Simulation summary

When tetragonal TiGa2Si (titanium gallium silicide) (I4/mmm) is calculated with linear response in r2SCAN, the electron-phonon mass enhancement parameter λ is 0.62. When the (11-20) surface of InBNSb (P3m1) (7.2 Å film) is calculated with DFT (PBEsol), the mean nearest-neighbor separation is 1.819 Å, the film thickness (nucleus to nucleus) is 6.045 Å and the min. internuclear distance is 1.365 Å. When Na2Zn3SnAs4 (Cm) is calculated with DFT (r2SCAN), the net magnetic moment μ is 0.00 Bohr magnetons per atom. We ran r2SCAN+rVV10 on Zn2TeS (Pmc21) and found that its E_f is -0.70 eV per atom. We ran DFT (r2SCAN) on BeAlB (F-43m) and found that its ρ is 2.56 g cm⁻³, its energy relative to competing phases is -31 meV/atom, its atomisation energy per atom is 4.61 eV per atom and its total DOS at the Fermi energy is 0.01 per eV per atom. We ran optB86b-vdW on 4H-Se2Sn and found that its V/N is 26.2 Å3/atom. Experimentally, Se2Sn (P-3m1) has a volume of 25.73 Å³/atom (diffraction). We ran DFT (r2SCAN) on orthorhombic Y-Co-Ga-Al compound Y2Co8GaAl (Cmmm) (remark: doubtful: it includes the strain energy of another functional's geometry) and found that its E_f is -0.22 eV per atom. When Cu3Au-type Cu3Pd is calculated with DFT (PBE), the V/N is 12.9 Å3/atom. Measurements on it find a volume of 12.56 Å³/atom (diffraction). We ran DFT (PBEsol) on rhombohedral BaC2CaO6 (R-3) and found that its ρ is 3.52 g cm⁻³. When BaC2CaO6 (barytocalcite, P21/m) is measured, the density is 3.71 g/cm³. We ran DFT (LDA) on white tin (Sn) (P = 1 GPa) and found that its V/N is 26.1 Å3/atom. Experiment gives Sn (I41/amd) at ambient pressure a volume of 27.06 Å³/atom (298 K, diffraction). When tetragonal BiLa3O2S4 (P4/nmm) is calculated with r2SCANh, the E_f is -2.45 eV per atom. When D03 AlFe3 is calculated with DFT (PBE), the net magnetic moment μ is 1.49 Bohr magnetons per atom. Experiment gives AlFe3 (Fm-3m) a saturation moment per atom of 1.3 μB. When a V_W^0 center (site 1 of 3) in monoclinic MoS2Se6W3 (Pm) (24-atom supercell, elemental reference states) is calculated with PBE+D3(BJ), the E_f is 4.98 eV. We ran mBJ on Sc2InYN4 (Cmmm) (remark: doubtful) and found that its m_h* (harmonic average over directions) is 0.627 m₀. We ran hybrid DFT (HSE06) on K2Be3SiAs4 (C222) and found that its calculated VBM–CBM gap is 1.52 eV. When WCrSi (Cmcm) (no spin) is calculated with DFT (r2SCAN), the E_f is -0.16 eV per atom. When hexagonal LiGaGe (lithium gallium germanide) (P6_3mc) is calculated with PBE+D3(BJ), the V/N is 17.0 Å3/atom. Measurements on it find a volume of 17.07 Å³/atom (diffraction). When hexagonal Eu-Ni-Cu compound EuNi4Cu (P6_3/mmc) is calculated with DFT (r2SCAN), the V/N is 13.9 Å3/atom. When wurtzite AlN (P6_3mc) (P = 3 GPa) is calculated with PET-OMAD-S (machine-learned potential), the average lattice thermal conductivity at 300 K is 328.1 W m-1 K-1, the lattice thermal conductivity κ_⊥ (normal to c) at 300 K is 341.5 W m-1 K-1, the c-axis lattice thermal conductivity at 300 K is 301.3 W m-1 K-1 and the average lattice thermal conductivity of the isotopically pure crystal at 300 K is 328.5 W m-1 K-1. In experiments on AlN (P63mc) at ambient pressure, the thermal conductivity is 180 W/(m K) (ceramic, sintered) and the thermal conductivity is 180 W/(m K) (substrate ceramic). In experiments on AlN (wurtzite, P63mc) at ambient pressure, the thermal conductivity is 2.5 W/(cm K) (single crystal, 300 K). We ran DFT (r2SCAN) on orthorhombic Ac-Pt-In compound AcPtIn2 (Cmcm) and found that its V/N is 25.5 Å3/atom. When FeCl3 (Pnnm) is calculated with r2SCAN+rVV10, the ρ is 3.17 g cm⁻³, the energy relative to competing phases is 33 meV/atom and the atomisation energy per atom is 3.34 eV per atom. In the lab, FeCl3 (R-3) shows a density of 2.898 g/cm³ (298 K) and a cohesive energy of 3.0595 eV per atom (standard enthalpy of atomisation at 298 K). When orthorhombic CuS is calculated with DFT (PBE), the ρ is 4.62 g cm⁻³, the energy relative to competing phases is -25 meV/atom, the atomisation energy per atom is 3.49 eV per atom and the total DOS at the Fermi energy is 0.30 per eV per atom. In experiments on CuS (P63/mmc), the cohesive energy is 670.2 kJ/mol (298 K). In experiments on CuS (covellite, P63/mmc), the density is 4.8 g/cm³. When tetragonal Sr2ZnN2 (strontium zinc nitride) (I4/mmm) is calculated with HSE06@PBE, the calculated VBM–CBM gap is 1.69 eV. When YSiB3O8 (P21/c) is calculated with DFT (r2SCAN), the net magnetic moment μ is 0.00 Bohr magnetons per atom.